Task: estimate the r2SCAN result for Ir₃BaGe₂ (P6/mmm).
Answer: ε2 at 0.5 eV excluding the intraband (Drude) term 71, ε2 at 0.75 eV excluding the intraband (Drude) term 36, ε2 at 1 eV excluding the intraband (Drude) term 38, ε2 at 1.25 eV excluding the intraband (Drude) term 21, ε2 at 1.5 eV excluding the intraband (Drude) term 19 and ε2 at 2 eV excluding the intraband (Drude) term 15

Q: What does LDA give for ScGaN2 (P3m1) (-4.5% uniaxial strain along [1-100])?
A: The volume per atom is 12.3 Å³/atom.

Q: What does RPA@r²SCAN give for Sc₂NS (R3̄m) (remark: doubtful: it includes the strain energy of another functional's geometry)?
A: The E_f is -2.06 eV/atom.

Q: What does r2SCAN give for MoKBr₆ (C2/c)?
A: The magnetic Curie temperature is 23 K, the TMF is 33 K, the Curie-Weiss temperature θCW is 33 K and the bandwidth of spin-wave excitations is 31 meV.

Q: What does r²SCAN+rVV10 give for Sn₂Au₃Sb₂ (C2/m)?
A: The ε2 at 3 eV excluding the intraband (Drude) term is 10 and the ε2 at 5 eV excluding the intraband (Drude) term is 4.7.

Q: What does r²SCAN+U+rVV10 give for MnAl(HPO₄)₂(OH)·6H₂O (P1̄)?
A: The bulk elastic modulus is 45 GPa.

Q: What does r2SCAN give for PtCuBa₃O₆ (C2/c)?
A: The magnetic moment per atom is 0.00 μB per atom.

Q: What does r²SCAN+rVV10 give for In2GeSe (I-42d) (at 600 K)?
A: The lattice thermal conductivity κL of an individual 100 nm crystallite along the a axis is 1.7 W/m-K, the phonon thermal conductivity in the b direction inside one 100 nm grain is 1.7 W/m-K and the intragrain lattice thermal conductivity along c for a grain size of 100 nm is 1.7 W/m-K.

Q: What does r2SCAN give for AlBeNa₄Si₄O₁₂Cl (I4̄) (remark: signs depend on the cell's orientation)?
A: The piezoelectric strain tensor component d14 is 4.0 pC/N, the piezoelectric strain tensor component d15 is -1.3 pC/N, the piezoelectric strain tensor component d31 is -1.9 pC/N and the piezoelectric strain tensor component d36 is 4.4 pC/N.

When unstrained MgTe (P63mc) is measured, the volume is 32.42 Å³/atom (diffraction).
Q: What does PBEsol give for magnesium telluride (P4₂/mnm) (uniaxially strained by +1% along [100])?
A: The volume per atom is 34.9 Å³/atom.

Q: What does r2SCAN give for amorphous Cu59B21Pd13Zr7 (remark: a learned potential made the glass)?
A: The density is 8.454 g cm⁻³ and the energy of formation ΔEf is -0.013 eV/atom.

Task: estimate the MACE-MPA-0 (machine-learned potential) result for AlIn₂ScN₄ (I4/mmm).
Answer: E_f -0.53 eV/atom

Task: estimate the PBEsol result for Fe₂Na₂OSe₂ (I4/mmm).
Answer: lowest q = 0 optical phonon frequency ν_opt (minus sign if imaginary) -55.39 cm⁻¹

Q: What does r2SCAN give for ScAuZn11 (C2/m)?
A: The per-atom electron population of the occupied Sc(3d) states is 2.3, the Sc 3d-band center vs. EF (occupied states) is -1.46 eV, the per-atom electron population of the occupied Au(5d) states is 9.7, the Au 5d-band center vs. EF (occupied states) is -5.62 eV, the per-atom electron population of the occupied Zn(3d) states is 10 and the Zn 3d-band center vs. EF (occupied states) is -7.77 eV.

Task: estimate the r2SCAN result for Pt2GaAl3 (Pmc21).
Answer: density of electronic states at εF 0.31 per eV per atom

Task: estimate the PBEsol result for Co₆MnMo (P6̄m2) (remark: doubtful).
Answer: volume per atom 10.7 Å³/atom

Q: What does r²SCAN with HSE06 band edges give for Znᵢ in ordered Mg₀.₇₅Zn₀.₂₅O (Pm3̄m) (remark: further charges may be stable)?
A: The (+2/+1) defect level above the top of the valence band is 3.28 eV, the (+2/+1) defect level below the bottom of the conduction band is 0.92 eV, the (+1/0) defect level above the top of the valence band is 3.72 eV and the (+1/0) defect level below the bottom of the conduction band is 0.48 eV.

Q: What does r2SCAN give for Fe_Te in paratellurite (tellurium dioxide) (substituted fraction x = 1/16)?
A: The a is 4.820 Å, the unit cell dimension c is 7.693 Å, the mean distance between the dopant and its 4 nearest neighbours is 1.804 Å and the relative change in volume per atom is -1.181 %.

Q: What does r2SCAN give for the W₃Nb₂Ta₄(109) surface (I4/mmm)?
A: The vacuum work function is 4.78 eV.

Task: estimate the r2SCAN result for ZnCo₂Ta (Fm3̄m).
Answer: magnitude of the Co spin magnetic moment with spin-orbit coupling 1.27 Bohr magnetons

Task: estimate the r2SCAN result for the 99Ru Mössbauer spectrum of Ta4Ru5Rh (C2/m).
Answer: ⟨δ⟩ relative to Ru metal -0.04 mm/s

Q: What does r²SCAN+rVV10 give for NpY₃Tl₃Se₈ (R3̄m)?
A: The magnitude of the Np spin magnetic moment with spin-orbit coupling is 2.90 Bohr magnetons.

Task: estimate the r²SCAN+rVV10 result for InAs(110) on a CuGaTe₂(110) substrate.
Answer: valence band offset (InAs relative to CuGaTe₂) -0.47 eV

Q: What does HSE06 give for MnLiCl₃ (R3̄)?
A: The theoretical minimum vertical gap between the valence and conduction bands is 5.29 eV.